Calculations on MnNi2Ag3 (Fd-3m) with r²SCAN yield a shear modulus of 48 GPa and an elastic modulus (E) of 127 GPa. With r²SCAN+D3(BJ), we obtain for VSc3O4Br4 (#42) a ΔH_f of -2.89 eV atom⁻¹. Calculations on a Sb-on-Al antisite in zinc-blende AlSb with r²SCAN+rVV10 with HSE06 band edges yield a transition level ε(+/2+) measured from the VBM of 0.44 eV, a transition level ε(+/2+) measured down from the CBM of 1.32 eV, a transition level ε(0/+) measured from the VBM of 0.90 eV, a transition level ε(0/+) measured down from the CBM of 0.86 eV, a transition level ε(-/0) measured from the VBM of 1.65 eV and a transition level ε(-/0) measured down from the CBM of 0.11 eV. Calculations on Ga5Zn8Ag (#82) with r²SCAN yield a ħω_p (intraband, unscreened) of 4.42 eV, a lowest bare plasma energy over all polarisations of 4.31 eV, a lowest plasmon frequency of 12.82 eV, a localised surface plasmon Q factor (−ε_1/ε_2) for 633 nm light of 0.84, a solar absorptance of an opaque sample of 23 % and a visible light transmission (VLT) through a 10 nm film of 11 %. Calculations on Sr3Co3O8 (Cm) with r²SCAN+U shifted to the HSE06 gap yield a computed absorption threshold measured from the band-gap energy of 0.45 eV, a coefficient of direct absorption for 589 nm light of 20 per μm and a maximum theoretical PV efficiency for a 0.5-micrometer-thick absorber (direct absorption only) of 18.4 %. Calculations on recoil-free γ-ray resonance absorption by ruthenium-99 in Ru3GdB2 (#191) with r²SCAN yield a Ru isomer shift δ (vs. Ru metal) of -0.17 mm/s, a Ru Mössbauer quadrupole coupling constant e²qQ of 0.49 mm/s, a V_zz(Ru) of 6.38 ×10²¹ V/m² and an EFG asymmetry parameter η at the Ru site of 0.97. Calculations on PaCuFrSe3 (#63) with HSE06 yield a computed minimum direct energy gap of 2.30 eV. With r²SCAN with HSE06 band edges, we obtain for TaPd2 on N-terminated diamond(110) (remark: this method failed its lab check) an n-type Schottky barrier height of 2.72 eV and a p-type Schottky barrier height of 2.58 eV. With r²SCAN, we obtain for WNa5O4N (#36) a highest infrared-active longitudinal optical mode frequency of 971 cm^-1. With GFN1-xTB (tight binding), we obtain for Ag7Sn (Fm-3m) a cell volume per atom of 18.2 Å³ per atom. Experimentally, Fe2Li3Na3F12 (Ia-3d) has a volume of 11.90 Å³/atom (diffraction). Calculations on Fe2Li3Na3F12 (#230) with r²SCAN+U yield a cell volume per atom of 11.7 Å³ per atom. With r²SCAN+U, we obtain for V6LiO13 (#12) a spin polarization of the current of 100 %.